DFT results

Formula  Symmetry  System  Functional  Remark  Result  experiment
hexagonal tungsten disilicide  P6₂22, #180  substitutional As on the Si site  r2SCAN with HSE06 band edges  further charges may be stable  ε(+/0) − Ev 0.44 eV; Ec − ε(+/0) 0.00 eV  -
Zr-Fe-Co compound Zr₂FeCo₃  P6₃/mmc, #194  -  DFT (r2SCAN)  metallic, and in good metals electrons carry most of the heat  bulk modulus divided by modulus of rigidity 2.68; speed of longitudinal sound waves 5.30 km/s; transverse wave speed cT 2.65 km/s; mean sound velocity vm 2.97 km/s; Debye temperature θD 365 K; κL,min 1.0 W m⁻¹ K⁻¹  -
lanthanum tin antimonide (La₃SnSb)  Cmmm, #65  -  r2SCAN+rVV10  -  interband imaginary permittivity ε″ at 3 eV 12; interband imaginary permittivity ε″ at 5 eV 8.2  -
LiTlNpF6  P-31c  -  r2SCAN+U  -  number of 5f electrons per neptunium atom in filled states 3.6; occupied Np 5f band center relative to the valence band maximum -0.80 eV; number of 2p electrons per fluorine atom in filled states 5.5; occupied F 2p band center relative to the valence band maximum -3.68 eV  -
SnSi₃C  Imm2, #44  substitutional Ga on the C site (next to 4 Sn), 1 in 10  HISS  -  D(E) averaged from about 0.4 eV below to about 0.4 eV above EF 0.050 states/eV per atom  -
W-Pt compound WPt₅  R32, #155  -  PBEsol+SOC  -  D(E) averaged from about 0.2 eV below to about 0.2 eV above EF 0.875 states/eV per atom  -
Y2Al  Pnma  -  DFT (r2SCAN)  -  incompressibility 57 GPa  -
SrEr2O4  Pnma  -  DFT (r2SCAN)  4f levels left out  energy above the hull (EAH) 0.0 meV/atom; density 8.13 g cm⁻³  -
CuWO₃F₂  P2₁/m, #11  -  DFT (r2SCAN)  -  ΔHf -2.13 eV/atom  -
Cu₄As₆N₁₂O  I4̄3m, #217  at 9 GPa  DFT (r2SCAN)  doubtful: the average over energy may be far from the value at the Fermi level itself, and can even change the other way  D(E) averaged from about 0.4 eV below to about 0.4 eV above EF 0.459 states/eV per atom; spin polarization near EF -56.62 %  -
NbCoSn  F-43m  at 600 K  DFT (r2SCAN)  -  lattice contribution to the thermal conductivity 11 W m⁻¹ K⁻¹; isotopically pure lattice thermal conductivity 11 W m⁻¹ K⁻¹; lattice thermal conductivity including grain-boundary scattering (100 nm grains) 8.1 W m⁻¹ K⁻¹; thermal diffusivity of the lattice 4.7 mm²/s; constant-volume heat capacity 2.34 MJ/(m³ K); heat-capacity-weighted anharmonic linewidth-to-frequency ratio in percent 1.2  -
silver iridium oxide (Ag₃IrO₄)  P4₁22, #91  -  DFT (r2SCAN)  -  ΔHf -0.40 eV/atom  -
tantalum rhodium carbide (Ta₄RhC₂)  Cmcm, #63  -  DFT (r2SCAN)  -  unscreened Drude plasma energy 3.52 eV; lowest principal unscreened plasma frequency 2.63 eV; lowest plasmon energy ħω_pl 21.98 eV; solar absorptance at zero transmittance 41 %; light transmittance τv of a 10 nm layer 22 %; width of the energy range where the principal components of Re ε differ in sign 0.00 eV  -
Mg5Ti3  I4/mmm  -  DFT (r2SCAN)  -  ΔHf 0.22 eV/atom  -
cadmium vanadium chloride (Cd₂VCl₆)  R3̄, #148  -  r2SCAN+U+rVV10  -  energy above the hull (EAH) 48 meV/atom; density 3.80 g cm⁻³  -
p-chloranil (C₆Cl₄O₂)  -  -  HSE06+D3  -  unit-cell parameter a 8.687 Å; b 5.850 Å; c 8.712 Å; density 1.917 g cm⁻³; nearest-neighbor distance averaged over all atoms 1.413 Å; angle β between the conventional lattice vectors a and c 105.9 degrees  a = 8.575, b = 5.69, c = 8.7 Å (single crystal, 100 K, single-crystal X-ray diffraction, on the paper's own axes)